tetragonal Fe₃Pd₁₂Al (space group #123) was studied in r²SCAN, where its distance to the convex hull equals 14 meV/atom, its cohesive energy equals 4.44 eV/atom, its density of states at the Fermi level equals 0.49 per eV per atom, its Sommerfeld constant without mass enhancement equals 18.4 mJ/(mol K²) and its ρ equals 10.6 g/cm³.
NdRu4P12 (space group Im-3) was studied in r²SCAN, where its distance to the convex hull equals 16 meV/atom, its density of states at the Fermi level equals 0.25 per eV per atom, its Sommerfeld constant without mass enhancement equals 10.0 mJ/(mol K²) and its ρ equals 5.81 g/cm³.
Y2Sc (space group I4/mmm) was studied in r²SCAN, where its distance to the convex hull equals 74 meV/atom, its cohesive energy equals 4.02 eV/atom, its density of states at the Fermi level equals 1.06 per eV per atom, its Sommerfeld constant without mass enhancement equals 7.47 mJ/(mol K²) and its ρ equals 4.01 g/cm³.
Within r²SCAN, ScAu2Zn4 (space group P42/mnm) is found to have a distance to the convex hull of 45 meV/atom, a cohesive energy of 2.76 eV/atom, a density of states at the Fermi level of 0.32 per eV per atom, a Sommerfeld constant without mass enhancement of 5.32 mJ/(mol K²), a ρ of 9.91 g/cm³ and a formation energy per atom including spin-orbit coupling of -0.381 eV/atom.
tetragonal Nb₅Ru₁₀ZnB₄ (space group #83) was studied in r²SCAN, where its distance to the convex hull equals 0.0 meV/atom, its cohesive energy equals 6.57 eV/atom, its density of states at the Fermi level equals 0.34 per eV per atom, its Sommerfeld constant without mass enhancement equals 16.0 mJ/(mol K²) and its ρ equals 10.1 g/cm³.
tetragonal Y₅Bi₄Te (space group #87) was studied in r2SCAN+rVV10, where its distance to the convex hull equals 1 meV/atom, its cohesive energy equals 4.69 eV/atom, its density of states at the Fermi level equals 0.23 per eV per atom, its Sommerfeld constant without mass enhancement equals 5.4 mJ/(mol K²), its ρ equals 7.61 g/cm³ and its formation energy per atom including spin-orbit coupling equals -1.228 eV/atom.
Within r²SCAN, orthorhombic VBeH (space group #63) is found to have a distance to the convex hull of 17 meV/atom, a cohesive energy of 3.85 eV/atom, a density of states at the Fermi level of 0.11 per eV per atom, a Sommerfeld constant without mass enhancement of 0.78 mJ/(mol K²) and a ρ of 4.45 g/cm³.
orthorhombic LuRuB₂ (space group #62) was studied in r²SCAN, where its distance to the convex hull equals 0.0 meV/atom, its cohesive energy equals 6.46 eV/atom, its density of states at the Fermi level equals 0.58 per eV per atom, its Sommerfeld constant without mass enhancement equals 5.44 mJ/(mol K²) and its ρ equals 10.42 g/cm³. When LuRuB2 (Pnma) is measured, the Sommerfeld coefficient is 7.04 mJ/(mol K²) (at a low temperature, from the heat capacity).